Within r2SCAN, AgCuSnF6 [No. 163] is found to have a calculated band gap of 0.0 eV.
CeYP2 [No. 166] was studied in r2SCAN, where its calculated band gap equals 0.0 eV.
Within PBEsol+DMFT, Ru2NiSn3 [No. 65] is found to have a calculated band gap of 0.0 eV.
PbP6N12H4 [No. 42] was studied in HSE06, where its calculated band gap equals 4.9 eV.
MgPbSSe (11-20) [No. 187] (6.0 Å thin film) was studied in GW (G0W0@PBEsol), where its calculated band gap equals 1.7 eV.
Y2SnC [No. 194] (uniaxial strain ε = -3.6% along [11-20]) was studied in HSE06, where its calculated band gap equals 0.0 eV.
AlSe [No. 71] was studied in AM05, where its calculated band gap equals 0.0 eV.
Fr2CuAsCl6 [Fm-3m] was studied in HSE06, where its calculated band gap equals 1.5 eV.
Within r²SCAN+rVV10, BaMnPuSe4 [No. 11] is found to have a calculated band gap of 0.6 eV.
Cu3Si [No. 139] was studied in HSE12, where its calculated band gap equals 0.0 eV.
Within HSE06+D3(BJ), TiZrS2Se2 [No. 12] is found to have a calculated band gap of 0.4 eV.
Lu2NCl3 [No. 12] was studied in HSE06, where its calculated band gap equals 3.1 eV.
Within SCAN, Cu2CoO3 [No. 59] (remark: doubtful) is found to have a calculated band gap of 0.0 eV. In experiments on Cu2CoO3 (Pmmn), the band gap is 1.34 eV (nanostructure, diffuse reflectance).
Within QSGW, KNb3O8 [No. 63] (at the r²SCAN equilibrium geometry) is found to have a calculated band gap of 5.7 eV. Experiment gives it a band gap of 3.7 eV (powder).
Within r²SCAN+U, KCoF4 [Cmcm] is found to have a calculated band gap of 2.7 eV.
ordered Sr0.75Ca0.25Se [No. 65] was studied in GW (G0W0@HSE06), where its calculated band gap equals 3.7 eV.
Cs10Ge4Te3 [No. 111] (start: r²SCAN) was studied in GW (G0W0@r²SCAN), where its calculated band gap equals 2.2 eV.
InAl2GaAs2Sb2 [No. 1] was studied in MN15, where its calculated band gap equals 2.5 eV.
NbRu7 [No. 187] was studied in r²SCAN+D3(BJ), where its calculated band gap equals 0.0 eV.
ThPaN3 [No. 62] was studied in HSE06, where its calculated band gap equals 3.2 eV.
warwickite-type CoFeO(BO3) was studied in HSE06, where its calculated band gap equals 2.2 eV.
Ca3PBr3 [No. 214] was studied in r²SCAN+rVV10, where its calculated band gap equals 2.3 eV.
AlSi3N5 [No. 11] was studied in r2SCAN, where its calculated band gap equals 3.3 eV.
AgSbTeO6 [No. 163] was studied in HSE06, where its calculated band gap equals 1.9 eV.
Within HSE06, Mn2TaS6 [No. 12] is found to have a calculated band gap of 0.0 eV.
Within r²SCAN+D3(BJ)-ATM, Nb4Au3 [No. 191] is found to have a calculated band gap of 0.0 eV.
Within HSE06, MnMoN2 [No. 57] is found to have a calculated band gap of 1.2 eV.
AgHg2Ga [No. 160] was studied in PBEsol, where its calculated band gap equals 0.0 eV.
NpCl3 [No. 176] was studied in HSE06, where its calculated band gap equals 3.7 eV.
VCo5Ga4 [P4/mmm] was studied in r2SCAN, where its calculated band gap equals 0.0 eV.
Within CAM-B3LYP, SrMgZnF6 [P312] is found to have a calculated band gap of 10.9 eV.
Within r²SCANh, AgIn7V7O28(ClO4) [No. 1] is found to have a calculated band gap of 3.0 eV.